Computed values

Formula, Symmetry, System, experiment, Functional, Remark, Result
Rb2NbVCl6, P-3m1, -, -, r2SCAN+U+rVV10, -, largest atomic moment 2.34 μB; magnetisation 0.00 T
MoO₃-II, "P2₁/m, no. 11", -, "MoO3 (Pnma): band gap 2.8 eV (powder, diffuse reflectance)", r2SCANh, -, calculated band gap 3.2 eV
KSc₂InTe₄, "C2/m, no. 12", -, -, "an optimally tuned hybrid (PBE-based, with a spin-orbit correction)", -, "calculated excess of the least direct gap over the band gap, by the optimally tuned hybrid 0.05 eV"
GaN doped with magnesium (10^17.2 atoms/cm³) and germanium (10^16.75 atoms/cm³) and grown in 10^0 bar of hydrogen at 600 °C and anion share 1, -, -, -, r2SCAN, "hydrogen from H2 or its compound with the anion, whichever gives it the lower chemical potential", Fermi level at 300 K 0.230 eV; acceptor level 0.218 eV
Mn7O12, P-1, -, -, r2SCAN+U, -, calculated band gap 0.9 eV
CoAuSe2Br4, P21, -, -, r2SCAN+rVV10, -, formation energy -0.2 eV/atom
CsPbSn, "I4̄, no. 82", -, -, DFT (r2SCAN), -, density 5.27 g/cm³; energy above competing phases 37 meV/atom; cohesive energy 2.55 eV/atom
KClO3 phase II, R3m, -, KClO3 (P21/m): band gap 8.0 eV (reflection and photoemission yield spectra), hybrid DFT (HSE06), -, calculated least direct gap 6.75 eV
Mo₃CoB₃, "Cmcm, no. 63", -, -, r2SCAN+rVV10, -, density 8.88 g/cm³; energy above competing phases -5 meV/atom; cohesive energy 6.48 eV/atom; states at Fermi level 0.45 per eV per atom
CuBe₂BS₄, "Pmn2₁, no. 31", -, -, "strained cells' levels (r2SCAN, without spin-orbit coupling)", -, holes' deformation potential 2.1 eV
ThMn₂C, "P4/nmm, no. 129", -, -, r2SCAN+rVV10, -, energy above competing phases 77 meV/atom; states at Fermi level 0.43 per eV per atom
Cs₂SnICl₃, "Cm, no. 8", -, -, "at 0 K, r2SCAN+rVV10", -, largest clamped Pockels coefficient r 57.88 pm/V; clamped n³r in the best direction 419.7 pm/V; largest clamped n³r over the permittivity along the field 24.61 pm/V
CuS, "P6̄m2, no. 187", -, "CuS (hexagonal, P63/mmc): density 4.68 g/cm³ (293 K)", DFT (r2SCAN), -, density 4.71 g/cm³; energy above competing phases 12 meV/atom; states at Fermi level 0.28 per eV per atom
Li₄SnS₄, "P4₂/nmc, no. 137", -, -, DFT (PBEsol), -, magnetic moment 0.0 μB/atom
CaAgSb, "P6₃mc, no. 186", -, -, r2SCAN+rVV10, -, formation energy -0.8 eV/atom
AgCu₂Al₃O₆, "C2/m, no. 12", "(100) surface, film thickness 19.4 Å", -, MACE-MPA-0 (machine-learned potential), -, surface energy 2.3 J/m2
NaCrV₂O₆, "C2/c, no. 15", -, -, DFT (PBE), -, density 3.79 g/cm³; energy above competing phases 33 meV/atom; cohesive energy 5.67 eV/atom; states at Fermi level 0.21 per eV per atom
YInSe2, R-3m, -, -, hybrid DFT (HSE06), -, formation energy -1.5 eV/atom
TiTaC₂, "R3̄m, no. 166", -, -, DFT (PBEsol), -, elastic Debye temperature 707.3 K
MgCoO₂, "C2/m, no. 12", -, -, DFT (r2SCAN), -, largest atomic moment 2.57 μB
Ni2CoGe, I4/mmm, "double counting: fixed, kelvin: 600", -, PBEsol+DMFT at 600 K with a fixed double counting, -, "magnetic ions' share of the states at the poorer edge of the gap by DMFT, taken as 0 if there is no gap or a wide band sets it 0.0 %; mean lasting moment of the Co atoms by DMFT 0.8 μB"
CsLuS₂, "P6₃/mmc, no. 194", -, -, "r2SCAN, of the electrons alone", -, birefringence 0.116; refractive index 2.185
ScCu₂, "I4/mmm, no. 139", -, -, PET-OMAD-S (machine-learned potential), -, bulk modulus 108 GPa
rock salt CaSe, "Fm3̄m, no. 225", -2% equibiaxial strain in (001), -, DFT (PBE), -, hole mass (harmonic mean over directions) 0.380 m_e
NaCl-type RbI, -, at a pressure of 1 GPa, RbI (Fm-3m) at ambient pressure: bulk modulus 10.6 GPa (300 K), PET-OMAD-S (machine-learned potential), -, bulk modulus 16 GPa
MoReS₄, "P3̄m1, no. 164", at a pressure of 2 GPa, -, DFT (r2SCAN), doubtful, density of states within about 0.4 eV of the Fermi level 0.417 states/eV per atom
TaVMoC₂, "R3m, no. 160", -, -, DFT-LDA, doubtful: it includes the strain energy of another functional's geometry, formation energy -0.4 eV/atom
CoO₂H, "Pnnm, no. 58", -, "CoO2H (heterogenite, R-3m): density 4.931 g/cm³ (calculated from X-ray cell)", DFT (r2SCAN), -, density 5.64 g/cm³; cohesive energy 4.42 eV/atom
CuAl₁₁O₁₇, "P6₃/mmc, no. 194", -, -, "r2SCAN, of the electrons alone, at long wavelengths", -, refractive index 1.702; birefringence 0.012
Li₂BiInS₄, "C2/c, no. 15", -, -, DFT (r2SCAN), -, calculated band gap 1.3 eV
PdPt4Ga3, Pbam, -, -, DFT (PBE), -, volume 15 Å³/atom
BaPt₃Au₂, "P6/mmm, no. 191", -, -, DFT (r2SCAN), -, density 15.22 g/cm³; cohesive energy 4.88 eV/atom; states at Fermi level 0.60 per eV per atom